Within r²SCAN, PtSn5 in I4/mcm is found to have a hull distance of 174 meV per atom, an atomisation energy per atom of 3.71 eV per atom, an electronic density of states at the Fermi level N(E_F) of 0.51 per eV per atom, a bare electronic specific heat coefficient γ of 7.26 mJ/(mol K²), a calculated density of 8.53 g/cm3 and an E_form (SOC) of -0.030 eV per atom.
Cu3Sc4Te8 in Imm2 was studied in r2SCAN+rVV10, where its hull distance equals 9 meV per atom, its atomisation energy per atom equals 4.26 eV per atom, its electronic density of states at the Fermi level N(E_F) equals 0.24 per eV per atom, its bare electronic specific heat coefficient γ equals 8.4 mJ/(mol K²), its calculated density equals 5.70 g/cm3 and its E_form (SOC) equals -0.973 eV per atom.
Within r2SCAN+U, CaCo2O10P2 in Fddd is found to have a hull distance of 141 meV per atom, an electronic density of states at the Fermi level N(E_F) of 0.21 per eV per atom, a bare electronic specific heat coefficient γ of 7.3 mJ/(mol K²) and a calculated density of 3.97 g/cm3.
Within r²SCAN, Cu2MgO4 in Imma is found to have a hull distance of 129 meV per atom, an atomisation energy per atom of 4.15 eV per atom, an electronic density of states at the Fermi level N(E_F) of 0.33 per eV per atom, a bare electronic specific heat coefficient γ of 5.53 mJ/(mol K²) and a calculated density of 5.18 g/cm3.
Ba2IrO12Pt3 in C2/m was studied in r²SCAN, where its hull distance equals 46 meV per atom, its atomisation energy per atom equals 4.68 eV per atom, its electronic density of states at the Fermi level N(E_F) equals 0.26 per eV per atom, its bare electronic specific heat coefficient γ equals 11.0 mJ/(mol K²), its calculated density equals 8.40 g/cm3 and its E_form (SOC) equals -1.243 eV per atom.
Within r²SCAN, Ag2Au3Pt2 in C2/m is found to have a hull distance of 13 meV per atom, an atomisation energy per atom of 3.95 eV per atom, an electronic density of states at the Fermi level N(E_F) of 0.37 per eV per atom, a bare electronic specific heat coefficient γ of 6.09 mJ/(mol K²), a calculated density of 16.97 g/cm3 and an E_form (SOC) of -0.040 eV per atom.
Within r²SCAN, MnSi2Zr6 in P-62m is found to have a hull distance of 102 meV per atom, an atomisation energy per atom of 5.67 eV per atom, an electronic density of states at the Fermi level N(E_F) of 0.89 per eV per atom, a bare electronic specific heat coefficient γ of 18.81 mJ/(mol K²) and a calculated density of 6.14 g/cm3.
Au2Y in Cmcm was studied in r²SCAN, where its hull distance equals 77 meV per atom, its atomisation energy per atom equals 4.50 eV per atom, its electronic density of states at the Fermi level N(E_F) equals 0.51 per eV per atom, its bare electronic specific heat coefficient γ equals 3.63 mJ/(mol K²), its calculated density equals 12.57 g/cm3 and its E_form (SOC) equals -0.862 eV per atom. Measurements on Au2Y (I4/mmm) find a formation enthalpy of -253.8 kJ/mol (high-temperature direct synthesis calorimetry).